DFT (PBEsol) gives AlInPSb (Cm, no. 8) (remark: doubtful) an average high-frequency dielectric constant of 12.54 and a long-wavelength index of refraction (isotropic average) of 3.541.
DFT (PBEsol) predicts that BeHgS2 (R3m, no. 160) (remark: doubtful) has an average high-frequency dielectric constant of 7.806 and a long-wavelength index of refraction (isotropic average) of 2.794.
DFT (PBEsol) predicts that zinc-blende beryllium selenide (F-43m, no. 216) (+0.5% equibiaxial strain in (001)) has an average high-frequency dielectric constant of 6.114, a long-wavelength index of refraction (isotropic average) of 2.473 and an optical anisotropy Δn (n_e − n_o) of -0.008. In the lab, unstrained BeSe (F-43m) shows an electronic permittivity of 6.1.
DFT (r2SCAN) gives Y4SeS5 (Cm, no. 8) an average high-frequency dielectric constant of 5.561 and a long-wavelength index of refraction (isotropic average) of 2.358.
DFT (PBEsol) predicts that MgHgZn2S4 (P3m1, no. 156) (remark: doubtful) has an average high-frequency dielectric constant of 6.300, an orientation-averaged phonon thermal conductivity at 300 K of 3.642 W/m·K, a κ_L (⊥ c, 300 K) of 4.778 W/m·K, a lattice thermal conductivity (κ_xx + κ_yy + κ_zz)/3 at 300 K with one isotope per element of 3.746 W/m·K and a long-wavelength index of refraction (isotropic average) of 2.510.
r²SCAN+D3(BJ) predicts that K2NaSc3Se6 (Cm) has an average high-frequency dielectric constant of 5.899 and a long-wavelength index of refraction (isotropic average) of 2.429.
DFT (r2SCAN) gives CaZn2H3O3F3 (Cm, no. 8) an average high-frequency dielectric constant of 2.467 and a long-wavelength index of refraction (isotropic average) of 1.571.
EV93 gives Cd3Hg2Zn3S8 (P3m1, no. 156) (remark: doubtful) an average high-frequency dielectric constant of 5.933 and a long-wavelength index of refraction (isotropic average) of 2.436.